{"compound": "fluorite-type CoSi2", "space_group": "Fm-3m", "system": "at 8 GPa", "method": "PET-OMat-S (machine-learned potential)", "atomic volume [Å³/atom]": 12.4, "observed": "CoSi2 (Fm-3m) at ambient pressure: volume 12.87 Å³/atom (diffraction)"}
{"compound": "Ba₃LaP₃", "space_group": "R3c", "method": "r2SCAN+rVV10", "atomic volume [Å³/atom]": 31.2}
{"compound": "zinc-blende BeSe", "system": "-2.4% uniaxial strain along [110]", "method": "MACE-MPA-0 (machine-learned potential)", "atomic volume [Å³/atom]": 17.6}
{"compound": "ordered W₀.₅Mo₀.₅Se₂", "space_group": "P6̄m2", "method": "r2SCAN+D4", "atomic volume [Å³/atom]": 22.7}
{"compound": "CsSc(SeO3)2", "space_group": "P63mc", "method": "PBE", "atomic volume [Å³/atom]": 20.3, "observed": "CsSc(SeO3)2 (Pnma): volume 17.12 Å³/atom (298 K, diffraction)"}
{"compound": "WSi2C3", "space_group": "P3m1", "method": "PBEsol", "atomic volume [Å³/atom]": 11.1}
{"compound": "PdPt₂In₂Sn", "space_group": "Cmmm", "method": "r2SCAN+rVV10", "atomic volume [Å³/atom]": 20.3}
{"compound": "LaVO3", "space_group": "Pnma", "method": "r²SCAN", "atomic volume [Å³/atom]": 12.0, "observed": "volume 12.08 Å³/atom (diffraction)"}
{"compound": "Cu", "space_group": "Fm3̄m", "method": "r²SCAN", "atomic volume [Å³/atom]": 11.4, "observed": "volume 11.81 Å³/atom (diffraction)"}
{"compound": "BeIn₂P₂S", "space_group": "P6̄m2", "method": "r²SCAN", "atomic volume [Å³/atom]": 22.8}
{"compound": "ScV₃O₅", "space_group": "Cm", "method": "r2SCAN+U", "atomic volume [Å³/atom]": 10.6}
{"compound": "LaScNi₄B₄", "space_group": "C2", "method": "PBE", "atomic volume [Å³/atom]": 12.3}
{"compound": "PtCuAl₄", "space_group": "I422", "method": "r²SCAN", "atomic volume [Å³/atom]": 15.2}
{"compound": "rock-salt KCl", "space_group": "Fm-3m", "method": "PBE", "atomic volume [Å³/atom]": 32.3, "observed": "volume 31.08 Å³/atom (298 K, diffraction)"}
{"compound": "ordered InSe₀.₇₅S₀.₂₅", "space_group": "P3m1", "method": "SevenNet-l3i5+D3(BJ) (machine-learned potential)", "atomic volume [Å³/atom]": 29.0}
{"compound": "Hf₂NbC₂N", "space_group": "P3m1", "method": "PBE", "atomic volume [Å³/atom]": 12.0}